When MgCdGe2P4 (space group I-4) (at a temperature of 600 K) is calculated with DFT (r2SCAN), the κ_L along a in a single 100 nm grain is 3.2 W m-1 K-1, the lattice contribution to the thermal conductivity along b within one grain of size 100 nm is 3.2 W m-1 K-1 and the c-axis lattice thermal conductivity of a single 100 nm grain is 2.8 W m-1 K-1.
In the lab, Rb2Pt3S4 (Fmmm) shows a volume of 25.59 Å³/atom (diffraction). We ran DFT (LDA) on Rb2Pt3S4 (space group Fmmm) and found that its V/N is 23 Å³ per atom.
We ran DFT (r2SCAN) on ZnSeO4 (space group Cmcm) and found that its main component V_zz of the EFG tensor at Zn is -4.76 ×10²¹ V/m², its asymmetry parameter of the electric field gradient at Zn is 0.06, its Zn NQCC (absolute value) is 14.0 MHz, its frequency of the uppermost Zn NQR line is 4.21 MHz, its main component V_zz of the EFG tensor at Se is 1.45 ×10²¹ V/m² and its asymmetry parameter of the electric field gradient at Se is 0.75.
When holes in SrS3 (space group Aea2) is calculated with r2SCAN + SOC, the thermoelectric power (TEP) at room temperature with doping of 1e+18 per cubic centimetre is 454 μV K⁻¹, the thermoelectric power (TEP) at room temperature with doping of 1e+19 per cubic centimetre is 260 μV K⁻¹, the thermoelectric power (TEP) at room temperature with doping of 1e+20 per cubic centimetre is 98 μV K⁻¹ and the thermoelectric power (TEP) at room temperature with doping of 1e+21 per cubic centimetre is 25 μV K⁻¹.
We ran DFT (r2SCAN) on Sc6Ir5Ge (space group Immm) and found that its R(450 nm) is 31 %, its R(550 nm) is 46 %, its R(633 nm) is 61 % and its R(650 nm) is 63 %.
We ran r2SCAN+U on MgFeCrO4 (space group P4_122) (at a temperature of 300 K) and found that its median phonon mean free path for heat conduction is 200 nm, its v_median of heat-carrying phonons is 4.4 km s⁻¹ and its median phonon lifetime (heat-carrying modes) is 37 ps.
When MnInAlS4 (space group Imma) is calculated with DFT (r2SCAN), the magnetization M is 0.0 μB per atom.
When Ti4Mn3Ru (space group Pmmm) is calculated with DFT (r2SCAN), the color coordinate L* is 76, the a* (CIELAB colour) is 1, the color parameter b* is 1 and the CIELAB chroma is 1.
When delafossite copper indium oxide (space group R-3m) (+1.2% [0001]/[1-100] shear strain) is calculated with SOGGA, the strain energy is 0.107 meV/atom and the τ is 0.194 GPa.
We ran DFT (PBEsol) on CeNiC2 (space group Amm2) and found that its E_form is -0.3 eV/atom.
When BaB2PbO6 (space group R-3) is calculated with DFT (r2SCAN), the V/N is 14 Å³ per atom.
We ran r2SCAN+rVV10 on C26H22CuN8O12 (space group P-1) and found that its energy above the convex hull is 236 meV/atom, its cohesive energy is 5.10 eV/atom and its density ρ is 1.76 g/cm³.
When CsLiSnO3 (space group P21/m) is calculated with DFT (r2SCAN), the average electron effective mass is 0.43 m_e.
We ran r2SCAN with HSE06 band edges on the P(Si) defect in alpha-Al4SiC4 (in the growth regime where the defect forms most readily) and found that its defect formation energy ΔH_D,q (q = +1, E_F = E_V) is 0.40 eV and its defect formation energy ΔH_D,q (q = 0, E_F = E_V) is 2.31 eV.
We ran DFT (r2SCAN) on MgGe2VO6 (space group P21/c) and found that its Neel temperature is 60 K, its mean-field ordering temperature is 335 K, its Curie-Weiss temperature θ_CW is -339 K, its spin-wave bandwidth is 59 meV, its max. magnon speed is 24 km s⁻¹ and its lowest magnon velocity is 5.6 km s⁻¹.
When SrAg3Al2 (space group Pnma) is calculated with DFT (r2SCAN), the average Bader volume of Sr is 21.3 Å^3, the average Bader volume of Ag is 27.3 Å^3 and the average Bader volume of Al is 13.0 Å^3.